Simulation summary

With PBE0, we obtain for Mg5CdTe2O12 (P1) a formation energy of -2.01 eV/atom. Calculations on silver(I) telluride (Pn-3m) (non-spin-polarized) with r2SCAN+rVV10 yield a V/N of 35.8 Å3/atom. As measured, Ag2Te (P21/c) has a volume of 22.56 Å³/atom (297 K, diffraction). With PBE0, we obtain for Li2Mg(CO3)2 (P-3) a formation energy of -2.00 eV/atom. With r2SCAN+rVV10, we obtain for ilmenite-type TlSbO3 (R-3) a compression modulus of 44 GPa. Calculations on RuPtAgGa (F-43m) with r2SCAN yield a density of states N(E) averaged over approximately E_F ± 0.2 eV of 0.855 states/eV per atom, an average band velocity magnitude at E_F of 3.775 10⁵ m/s, a Voigt–Reuss–Hill shear modulus of 47.54 GPa, a Hill Young's modulus E_H of 132.1 GPa, a C11 of 234.9 GPa and a C12 of 180.4 GPa. With PBEsol, we obtain for HfSiO (P4/nmm) a calculated band-gap energy of 0.00 eV. With r2SCAN+rVV10, we obtain for SbTeCl (P3m1) a formation energy of -0.56 eV/atom. Calculations on Cu3InI6 (P-31m) with r2SCAN+rVV10 yield a magnetic moment per atom of 0.00 Bohr magnetons per atom. With r2SCAN, we obtain for SrPb(BO3)2 (R-3) a formation energy of -2.34 eV/atom. With PBEsol, we obtain for Ge2SiC (P-4m2) ((001)-plane biaxial strain: -1.5%) a compression modulus of 121 GPa. With r2SCAN, we obtain for LiV2Ru4As (P4/mmm) a V/N of 12.9 Å3/atom. With r2SCAN, we obtain for PdCu2 (I4/mmm) a magnetic moment per atom of 0.00 Bohr magnetons per atom. With LDA, we obtain for zinc-blende indium(III) phosphide ((001)-plane biaxial strain: -1%) a V/N of 24.4 Å3/atom. Experimentally, unstrained InP (F-43m) has a volume of 25.41 Å³/atom (diffraction). With r2SCAN, we obtain for Rb2Sn2O3 (R-3m) (remark: without LO-TO splitting) a maximum zone-center phonon frequency (no LO-TO splitting) of 697 cm⁻¹. With r2SCAN+rVV10, we obtain for RbB2F7 (P2/c) a frequency of the lowest Γ-point optical mode of 17 cm⁻¹ and a frequency of the highest optical mode at the Γ point (LO–TO splitting included) of 1324 cm⁻¹. Calculations on a freestanding sheet of FeOCl-type titanium nitride iodide (2-layer slab) with LDA yield a cleavage energy E_cl of 0.15 J/m². With vdW-DF-C09, we obtain for the (110) surface of KH (Fm-3m) (4.0 Å film) a surface IP of 3.22 eV. Calculations on LaPtAu (Pnma) with r2SCAN+rVV10 yield a magnetic moment per atom of 0.00 Bohr magnetons per atom. Calculations on Np2Ir3Sn (P6_3/mmc) with r2SCAN yield a mass density of 16.84 g/cc, a formation energy ΔE_cp relative to the most competing phases of 25 meV per atom, an energy of cohesion of 6.26 eV/atom and a density of states at the Fermi level of 0.61 per eV per atom. Calculations on gold monobromide (I4_1/amd) (at a pressure of 4 GPa) with AM05 yield an electron band mass of 0.10 m₀. With r2SCAN, we obtain for PdPtGa (Pnma) a flat-surface solar absorptance of 38 %, a plasmonic figure of merit −ε′/ε″ at 633 nm of 0.39, a reflectance (633 nm) of 63 %, a visible light transmittance of a film 10 nm thick of 24 %, a difference in reflectivity between polarization directions at a wavelength of 633 nm of 7 points and an avg. imaginary dielectric constant from band-to-band transitions (800–2500 nm) of 36.4. With PBEsol, we obtain for CsCl-type MgAg a mass density of 6.210 g/cc, an average nearest-neighbor distance ⟨d_NN⟩ of 2.842 Å, an a-axis length of 3.282 Å and a mean Ag-site bond distance (CN = 8) of 2.842 Å. As measured, MgAg (Pm-3m) has a density of 6.013 g/cm³ (beta', single crystal, 350 K) and a = 3.305 Å (CsCl type (B2)). Calculations on LiBa2Cd2As3 (P6_3/mmc) with r2SCAN+rVV10 yield a magnetic moment per atom of 0.00 Bohr magnetons per atom. With r2SCAN+rVV10, we obtain for Ra7SrO8 (P4/mmm) a frequency of the lowest Γ-point optical mode of -78 cm⁻¹ and a frequency of the highest optical mode at the Γ point (LO–TO splitting included) of 467 cm⁻¹. With PBEsol interface lineup with HSE06 bulk band edges including spin-orbit coupling, we obtain for CoSi2-contacted silicon with a type-B interface and 1/3 As occupancy of plane 2 at a doping level of 3×10²⁰/cm³ a Schottky barrier to the conduction band of 0.422 eV. With PBEsol+D3, we obtain for the (001) surface plane of orthorhombic barium chloride (Pnma) (film thickness 14.0 Å) a surface IP of 6.80 eV. Calculations on HfNiSi (F-43m) with PBEsol (remark: doubtful) yield a direction-averaged optical dielectric constant of 19.63, a lattice thermal conductivity at 300 K, averaged over x, y and z of 31.91 W/(m K), an isotopically pure lattice thermal conductivity κ_pure at 300 K, averaged over x, y and z of 32.41 W/(m K) and a directionally averaged long-wavelength refractive index of 4.430. With r2SCAN, we obtain for Be2B (P4/nmm) a V/N of 7.5 Å3/atom. When Be2B (Fm-3m) is measured, the volume is 8.49 Å³/atom (diffraction). Calculations on palladium monotelluride (Fm-3m) with PBEsol yield a formation energy of -0.29 eV/atom. In the lab, PdTe (P63/mmc) shows a formation enthalpy of -9 kcal/mol, or -0.195 eV/atom (298 K). With vdW-DF3-opt2, we obtain for LaHBr (R-3m) a mass density of 5.11 g/cc, a formation energy ΔE_cp relative to the most competing phases of -21 meV per atom and a density of states at the Fermi level of 0.20 per eV per atom. Calculations on a freestanding sheet of Ga8Se5S3 with GLLB-SC yield a calculated band-gap energy of 3.63 eV. Calculations on CsMnO(TeO3) (C2/m) with r2SCAN+U yield a mass density of 4.87 g/cc and a formation energy ΔE_cp relative to the most competing phases of 4 meV per atom.